First-principles data

Task: estimate the DFT (r2SCAN) result for monoclinic ZnN6 [C2] (uniaxially strained by +2% along [100]).
Answer: lowest zone-center optical phonon frequency (negative if imaginary) 58.11 cm⁻¹, ε_∞ (isotropic average) 2.922 and static refractive index n(0) averaged over directions 1.710

Q: What does r2SCAN + SOC give for electrons in BiTaO4 [Pnna]?
A: The maximum power factor divided by relaxation time at room temperature is 7.8 ×10¹⁰ W/(m K² s), the maximum power factor divided by relaxation time at 600 K is 17 ×10¹⁰ W/(m K² s) and the maximum power factor divided by relaxation time at 900 K is 22 ×10¹⁰ W/(m K² s).

Q: What does DFT (r2SCAN) give for rock-salt hafnium(III) nitride?
A: The formation energy per atom is -1.9 eV per atom.
In experiments on it, the formation enthalpy is -88.24 kcal/mol, or -1.913 eV/atom (cubic).

Q: What does DFT (r2SCAN) give for monoclinic CaAu6Sb2 [C2/m]?
A: The ħω_p is 4.17 eV, the square root of the mean-square Fermi velocity is 6.83 ×10⁵ m/s, the interconnect figure of merit ρλ is 20.6 ×10⁻¹⁶ Ω m², the smallest principal plasma frequency is 3.46 eV, the largest principal value of ω_p is 4.62 eV and the ρλ product along the best axis is 17.9 ×10⁻¹⁶ Ω m².

Q: What does hybrid DFT (HSE06) give for orthorhombic InGa3PNSb2 [Pmm2] (with the lattice vectors of InGa3PNAs2)?
A: The theoretical band gap E_g is 0.0 eV.

Q: What does DFT (r2SCAN) give for tetragonal Fe2AuAl3 [P4/mmm]?
A: The bandwidth of hyperbolic dispersion is 0.00 eV and the mean imaginary part of the interband dielectric function from 800 to 2500 nm is 35.

Q: What does DFT-LDA give for cubic Ta2MoPd [Fm-3m]?
A: The K_0 is 249 GPa.

Task: estimate the DFT (r2SCAN) result for the interface between crystalline HfTiN2 and HfSiO4 (remark: a learned potential made the glass; this method failed its lab check).
Answer: metal gate effective work function 3.670 eV

Q: What does DFT (r2SCAN) give for rhombohedral TaS2H [R3m] (remark: doubtful: it includes the strain energy of another functional's geometry)?
A: The formation energy per atom is -1.0 eV per atom.

Q: What does DFT (r2SCAN) give for CuSbSe [Pnma]?
A: The atomic volume is 25 Å³ per atom.

Q: What does r2SCAN+rVV10 give for rhombohedral KZn2PuCl8 [R-3]?
A: The plutonium site moment is 4.72 μB.

Task: estimate the DFT (r2SCAN) result for the cubic hafnium(IV) sulfide (110) surface [Fd-3m] (terminated by half a layer of HfS2, with HfS2 beneath, from the bulk band edges).
Answer: surface ionization energy 6.5 eV

Task: estimate the DFT (r2SCAN) result for orthorhombic MoRh2 [Cmcm].
Answer: density ρ 11.77 g/cm3, E_compound − E_competing phases 30 meV per atom, crystal binding energy relative to isolated atoms 5.73 eV per atom and D(E_F) 0.81 per eV per atom

Task: estimate the DFT (r2SCAN) result for cubic dinickel orthosilicate [Fd-3m] (under an applied pressure of 20 GPa).
Answer: magnetic moment per atom 0.6 μB/atom

Q: What does hybrid DFT (HSE06) give for Pd4GeSi [P4/mmm]?
A: The lowest zone-center optical phonon frequency (negative if imaginary) is 93.97 cm⁻¹.

Q: What does rVV10 give for trigonal ordered Hf0.2Zr0.8S0.6Se1.4 [P3m1] (uniaxially strained by +2% along [11-20])?
A: The lowest zone-center optical phonon frequency (negative if imaginary) is 13.27 cm⁻¹.

Q: What does DFT (r2SCAN) give for Ti4AlC2S [P-6m2]?
A: The formation energy per atom is -1.1 eV per atom.

Q: What does DFT (r2SCAN) give for tetragonal La2NiRh3Sn4 [P-4m2]?
A: The DOS at E_F with SOC is 0.69 per eV per atom.

Task: estimate the phonons at Γ and the response to a field (r2SCAN+rVV10) result for orthorhombic In2Te2S [Imm2].
Answer: zero-frequency dielectric constant ε(0) given to AMSET 12.5 and ħω_po 20 meV

Task: estimate the PET-OMat-S (machine-learned potential) result for rhombohedral In2CoNiSb2 [R3m] (+0.5% (10-10) biaxial strain).
Answer: lowest zone-center optical phonon frequency (negative if imaginary) 74.54 cm⁻¹

Q: What does r2SCAN+U give for orthorhombic K2CrF5 [Pnma]?
A: The formation energy per atom is -3.1 eV per atom.

Task: estimate the DFT (PBEsol) result for TaW2VP4 [C2].
Answer: lowest zone-center optical phonon frequency (negative if imaginary) 127.6 cm⁻¹, λ_ep 0.257 and electronic mean free path at room temperature 8.662 nm

Q: What does r2SCAN+rVV10 shifted to the HSE06 gap give for triclinic C30H26N12S2 [P-1]?
A: The long-wavelength refractive index is 1.96, the high-frequency dielectric constant ε_∞ is 3.84, the refractive index at 589 nm is 1.98, the optical birefringence (λ → ∞) is 0.572, the Δn at 589 nm is 0.725 and the energy at which direct absorption first reaches 1 per micrometre is 1.17 eV.

Q: What does r2SCAN with HSE06 band edges give for a H_{i} center in wurtzite gallium monoarsenide [P6_3mc] (in the growth limit that most favours this defect)?
A: The E_f(q = +1, E_F = E_VBM) is 1.60 eV, the E_f(q = 0, E_F = E_VBM) is 2.62 eV and the E_f(q = -1, E_F = E_VBM) is 2.90 eV.

Q: What does DFT (r2SCAN) give for orthorhombic SrSnS3 [Pnma]?
A: The high-frequency dielectric constant ε_∞ is 7.06, the ionic dielectric constant is 9.91, the optical index n is 2.66, the birefringence δ is 0.239, the below-gap reflectance is 0.205 and the electronic part of the polarisability (α_el) is 18.4 Å³ per formula unit.

Q: What does r2SCAN+D3(BJ) give for ZrTa3Si2Ge2Te4 [Fmm2]?
A: The mean density of states in a window of roughly ±0.4 eV centred on E_F is 0.369 states/eV per atom, the ω_max(Γ) of the simulation cell is 377.5 cm⁻¹ and the formation energy referenced to the I4mm phases of ZrTa3Si4Te4 and ZrTa3Ge4Te4 is 5.211 meV per atom.

Task: estimate the DFT (r2SCAN) result for tetragonal Hf4MoPd3 [P4/mmm].
Answer: spectral reflectance R(λ) at 450 nm 36 %, spectral reflectance R(λ) at 550 nm 53 %, spectral reflectance R(λ) at 633 nm 58 % and spectral reflectance R(λ) at 650 nm 58 %

Q: What does DFT (r2SCAN) give for hexagonal EuCuSb [P6_3/mmc]?
A: The DOS at E_F with SOC is 0.55 per eV per atom.

Q: What does optB88-vdW+U give for hexagonal Mg2LaSmCu4 [P-6m2] (uniaxially strained by +0.5% along [0001])?
A: The mean density of states in a window of roughly ±0.2 eV centred on E_F is 1.352 states/eV per atom, the spin polarisation in the vicinity of the Fermi level is 56.19 % and the max. atomic spin moment m_s is 5.432 μB.

Task: estimate the SOGGA result for In2GaAsPSb [Cm] (+1.12% shear strain between [100] and [010]).
Answer: strain-induced change in total energy 0.238 meV per atom and τ 0.253 GPa

Task: estimate the DFT (r2SCAN) result for rhombohedral AuCrS2 [R-3m].
Answer: first moment of the normalized gold partial phonon density of states 73 cm⁻¹, first moment of the normalized chromium partial phonon density of states 246 cm⁻¹ and first moment of the normalized sulfur partial phonon density of states 304 cm⁻¹

Q: What does hybrid DFT (HSE06) give for triclinic cupric tungstate [P-1]?
A: The size of the largest magnetic moment inside any copper atomic sphere is 0.75 μB.
Experiment gives it an ordered moment of 0.67 μB (for Cu).